DFT results

At the DFT-HSE06 level, orthorhombic TaLiO3(001) in Pnma (terminated by O (out of 3 O) over a half-occupied layer of Li, Ta, 3 O, 2 O (out of 3 O) and Ta, from the bulk band edges) shows a surface ionization energy of 9.68 eV.
At the DFT-r2SCAN level, rhombohedral Zn15Cu2La2 in R-3m shows a wavelength (dip in reflectance) of 620 nm and a reflectance (dip in reflectance) of 62 %.
At the DFT-HSE06 level, tetragonal PtTa4 in I4/m shows a formation energy of -0.35 eV per atom.
At the DFT-r2SCAN level, brownmillerite In2Sr2O5 shows a largest shear thickness coupling k2 of 7.7 %, a largest clamped film e31f of 1.11 C/m² and a largest harvesting figure of 8.6 GPa.
According to DFT-r2SCAN, BaIn2O4 in P21/m (at 600 K) has a frequency below which heat is carried in 100 nm grains (50%) of 72 cm-1 and a frequency below which heat is carried in 100 nm grains (90%) of 214 cm-1.
At the HSE06@PBE level, tetragonal SnZnLi2S4 in I-42m shows a theoretical band gap of 2.88 eV. Experiment gives SnZnLi2S4 (Pc) a band gap of 2.87 eV (powder, diffuse reflectance).
According to DFT-r2SCAN, NbIrAl in P-62m has a states at the Fermi level per eV per atom of its element (Nb 4d) of 0.64, a states at the Fermi level per eV per atom of its element (Ir 5d) of 0.32 and a states at the Fermi level per eV per atom of its element (Al 3p) of 0.20.
At the DFT-r2SCAN level, rhombohedral Pt2CaSr7O12 in R32 shows a refractive indices for light polarised (across c) of 2.035 and a refractive indices for light polarised (along c) of 2.101.